hybrid DFT (HSE06) gives TlLaCd2S4 [R-3m] a calculated direct band gap of 1.93 eV.

DFT-PBEsol predicts that LaSi2TaO8 [I-4m2] has a formation energy from the elements of -3.0 eV per atom.

Measurements on PbSe (Fm-3m) find a bulk modulus of 47.9 GPa (rock salt, 298 K, high-pressure neutron powder diffraction). DFT-PBE predicts that rock-salt PbSe has a bulk modulus of 48 GPa.

hybrid DFT (HSE06) gives Nb4Co5Sb5 [I-4] a calculated bandgap energy of 1.5 eV.